Computed values

| Compound | Space group | Case | Functional | Remark | Result | observed |
|---|---|---|---|---|---|---|
| ZrPd5Au6 | Immm, no. 71 | - | r²SCAN | - | field gradient Vzz (Zr) 2.05 ×10²¹ V/m²; field gradient's asymmetry (Zr) 0.72; quadrupole coupling size (Zr) 8.73 MHz; highest NQR line (Zr) 2.42 MHz | - |
| La2Pd4Ge3As | P4mm, no. 99 | neutral La vacancy defect (next to 8 Ge and 8 Pd), 30-atom cell, from the pure elements | LAK | doubtful: it includes the strain energy of another functional's geometry | formation energy 4.14 eV | - |
| Ti5Ru4Rh | P4/mmm, no. 123 | - | r²SCAN | - | highest phonon energy 46 meV | - |
| In3GaSe3S | Cm, no. 8 | at 2 GPa | PET-MAD-S 1.6+D3(BJ) (machine-learned potential) | - | lowest optical phonon at the zone centre (negative if imaginary) 42.23 cm⁻¹ | - |
| Mg3Zn7Al2 | R-3m, no. 166 | - | r²SCAN | - | formation energy -0.06 eV/atom | - |
| GeSi6C | R3m, no. 160 | - | HSE06 | doubtful: it includes the strain energy of another functional's geometry | formation energy 0.25 eV/atom | - |
| V8Rh | I4/mmm, no. 139 | - | optB86b-vdW | - | density of states within about 0.2 eV of the Fermi level 1.159 states/eV per atom | - |
| Co2NiCuIn4 | Pmm2 | - | r²SCAN | doubtful: it includes the strain energy of another functional's geometry | formation energy 0.07 eV/atom | - |
| ScMnC2 | Amm2, no. 38 | double counting: fixed, bands: r2scan, kelvin: 600 | r2SCAN+DMFT at 600 K with a fixed double counting | - | magnetic ions' share of the states at the poorer edge of the gap by DMFT, taken as 0 if there is no gap or a wide band sets it 0.00 % | - |
| Mg5HfIr6 | Cmmm, no. 65 | - | r²SCAN | - | resistivity times mean free path along worst axis 10.3 ×10⁻¹⁶ Ω m² | - |
| MoS2 | P-6m2 | - | rVV10 | without LO-TO splitting | highest zone-center phonon frequency 442 cm-1 | MoS2 (P63/mmc): highest zone-centre phonon 470 cm⁻¹ (300 K, infrared reflectivity) |
| Ta2CoB3 | P6/mmm | - | r²SCAN | - | shear modulus 186 GPa; Young's modulus 463 GPa | - |
| BaSr2Ge3O9 | P-1 | - | r²SCAN | - | gap slope with pressure 41.3 meV/GPa; theoretical gap slope with log volume -2.82 eV; theoretical least direct gap slope with log volume -2.82 eV; hydrostatic bulk modulus 68.3 GPa | - |
| V2Ru3In | P4/mmm, no. 123 | - | r²SCAN | - | colour CIELAB (L*) 82; colour CIELAB (a*) 0.00; colour CIELAB (b*) 0.00; colour CIELAB (C*) 1 | - |
| defect chalcopyrite cadmium thioaluminate | - | electrons as charge carriers | r2SCAN + SOC | - | Seebeck coefficient at 600 K (doping 1e+18 per cm³) -427 μV/K; Seebeck coefficient at 600 K (doping 1e+19 per cm³) -235 μV/K; Seebeck coefficient at 600 K (doping 1e+20 per cm³) -84 μV/K | - |
| Sc2HfZr | R3m | - | r²SCAN | - | electrons per atom (filled shells, Sc 3d) 1.8; band centre from the Fermi level (filled shells, Sc 3d) -1.09 eV; electrons per atom (filled shells, Hf 5d) 3.1; band centre from the Fermi level (filled shells, Hf 5d) -1.29 eV; electrons per atom (filled shells, Zr 4d) 3.2; band centre from the Fermi level (filled shells, Zr 4d) -1.21 eV | - |